Simulation summary

Ba2VS4 [P21/m] was studied in DFT (r2SCAN) (remark: the magnetic order is undecided), where its magnetic moment per atom equals 0.1 Bohr magnetons per atom.
Within the study of doping limits (r2SCAN, against HSE06's band edges), KGaTe2 [#140] is found to have a p-type pinning energy relative to the VBM of -0.41 eV and an n-type Fermi-level limit below E_C of -0.01 eV.
Within r2SCAN+rVV10 with HSE06 band edges, a substitutional Ga impurity at the Ge site (GaGe) in GeSb4S7 [#11] (remark: further charges may be stable) is found to have a 0–0 transition energy for hole capture starting from charge state -1 of 0.88 eV, a Franck-Condon shift d_FC for capture of a hole by a center of charge -1 of 0.53 eV, an avg. phonon energy (h⁺ capture at q = -1) of 16 meV, a S (Huang–Rhys, lower bound) for h⁺ capture at q = -1 of 34.1 and a crossing-point barrier for nonradiative multiphonon hole capture by the center in charge state -1 of 0.06 eV.
Within rVV10, ordered In0.5Ga0.5Se0.5Te0.5 [#156] (-1.5% biaxial strain in the (0001) plane) (remark: without LO-TO splitting) is found to have a highest-frequency Γ mode without LO–TO splitting of 242 cm⁻¹.
Within r2SCAN+U, Fe5Sn(PO4)6 [#146] is found to have an E_above_hull of 30 meV per atom, a ρ of 3.66 g/cc and a ΔE_f with SOC of -2.187 eV atom⁻¹.
LaGaAsBi [#20] (at 0.5 GPa) was studied in DFT (PBEsol), where its V/N equals 26 Å^3/atom.
Within DFT (r2SCAN), Mg2PtSi [#194] (on the lattice of Mg2PtAl) is found to have a density of electronic states g(E) within roughly 0.2 eV on either side of the Fermi level of 0.227 states/eV per atom.
Within r2SCAN+rVV10, Al7Cr3Te14 [P3] is found to have an energy of exfoliation of 18.0 meV/Å².
anatase HfO2 [I41/amd] was studied in hybrid DFT (HSE06), where its calculated direct band gap equals 6.39 eV, its calculated E_gap with SO coupling equals 6.12 eV and its calculated direct gap E_g,dir with spin-orbit coupling included equals 6.34 eV. In experiments on HfO2 (amorphous), the band gap is 5.7 eV (electron energy loss spectroscopy). In experiments on HfO2 (monoclinic, P21/c), the smallest direct gap is 5.61 eV (powder, 300 K, diffuse reflectance).
Within DFT (r2SCAN), L21 Ru2FeSi is found to have a V/N of 13 Å^3/atom.
Pr3Au3Sb4 [#220] was studied in r2SCAN+rVV10, where its shear modulus G equals 44.2 GPa, its Young's modulus equals 113 GPa, its lateral contraction ratio ν equals 0.28, its ρ equals 9.74 g/cc, its bulk modulus under hydrostatic loading equals 85.4 GPa and its universal anisotropy factor A_U equals 0.01.
Within r2SCAN+rVV10, Ba3NbAs3O [Pnma] (at 300 K) is found to have an intragranular κ_lat along the a axis (grain size 100 nm) of 2.1 W/mK, an intragranular κ_lat along the b axis (grain size 100 nm) of 1.6 W/mK and a κ_L along c in a single 100 nm grain of 0.88 W/mK.